DFT results

a dielectric-dependent hybrid with spin–orbit coupling gives the BaZrO3/Sr0.5Pb0.5Zr0.25Hf0.75O3 heterojunction grown on Sr0.5Pb0.5Zr0.25Hf0.75O3(001) (remark: this method failed a lab check: barrier for electrons) a CBM of Sr0.5Pb0.5Zr0.25Hf0.75O3 relative to BaZrO3 of 0.150 eV. PBEsol predicts that tetragonal K3NiO2 [P4_2/mnm] has a volume of 20.6 Å³ per atom. Experimentally, K3NiO2 (P41212) has a volume of 21.34 Å³/atom (diffraction).